Simulation summary

Compound; Symmetry; System; expt.; Theory; Remark; Result
FeO6SnTi; P2/m, no. 10; -; -; r2SCAN+U+rVV10; -; energy of the lowest non-ferromagnetic order relative to the ferromagnetic state -104 meV per magnetic atom
In2LaPd4Sn; R-3m, no. 166; -; -; r2SCAN meta-GGA; -; PDOS(EF) of tin 5p orbitals per eV per atom of Sn 0.38
GaRu2Sc2; P4/mbm, no. 127; -; -; r2SCAN meta-GGA; -; "electric field gradient Vzz at Sc 3.73 ×10²¹ V/m²; asymmetry parameter η of the Sc EFG tensor 0.79; abs(CQ) for Sc 19.9 MHz; Sc NQR frequency ν_NQR (highest line) 3.97 MHz; electric field gradient Vzz at Ru 7.39 ×10²¹ V/m²; asymmetry parameter η of the Ru EFG tensor 0.55"
FeIn2Sc6; P-62m, no. 189; -; -; r2SCAN meta-GGA; -; "elastic shear modulus 35.8 GPa; modulus of elasticity 91.4 GPa; Poisson's ratio σ 0.28; crystallographic density Dx 4.56 g/cc; bulk modulus of elasticity 68.2 GPa; universal anisotropic index 0.41"
cordierite (Al4Mg2O18Si5); -; hydrogen interstitial; -; r2SCAN with HSE06 band edges; -; "zero-phonon line for hole capture in charge state -1 4.45 eV; Franck–Condon shift for hole capture at charge -1 2.65 eV; peak emission energy Eem for hole capture at charge -1 (if radiative) 1.81 eV; emission FWHM at 300 K for hole capture in charge state -1 1.02 eV"
BeRuSi; I4mm, no. 107; -; -; HSE06 hybrid DFT; -; minimum direct CB1–CB2 splitting near the CBM (HSE06, up to 5 eV) 2.18 eV
MnPd6Pt; Fm-3m; -; -; r2SCAN meta-GGA; -; "unscreened free-carrier plasma energy ħω_p 5.85 eV; lowest-energy plasmon 7.99 eV; plasmonic FOM (−Re ε/Im ε) at 633 nm 0.86; absorptance averaged over the solar spectrum in the opaque limit 27 %; visible light transmittance of a 10 nm film 27 %; mean imaginary part of the interband dielectric function from 800 to 2500 nm 43"
Er4Ni13C4; Cmmm; -; volume = 12.86 Å³/atom (diffraction); r2SCAN meta-GGA; -; volume per atom 12.4 Å^3/atom
delafossite copper(I) gallium oxide; -; gallium-site silicon, defect formation energy minimized over growth conditions; -; r2SCAN with HSE06 band edges; further charges may be stable; "energy of formation for net charge +1 with the electron chemical potential at the VBM 0.28 eV; energy of formation for net charge 0 with the electron chemical potential at the VBM 2.66 eV"
Ga4IrNi3; I4/mmm, no. 139; -; -; r2SCAN meta-GGA; -; bulk modulus 187 GPa
Co3MnZn; Cmcm, no. 63; -; -; r2SCAN meta-GGA; -; "product of resistivity and electron mean free path along the least favourable axis 15.7 ×10⁻¹⁶ Ω m²; spin polarization of the current 75 %"
AlRh2Y2Zn; Ibam, no. 72; -; -; r2SCAN meta-GGA; -; "ε2 at 3 eV excluding the intraband (Drude) term 12; ε2 at 5 eV excluding the intraband (Drude) term 6.2"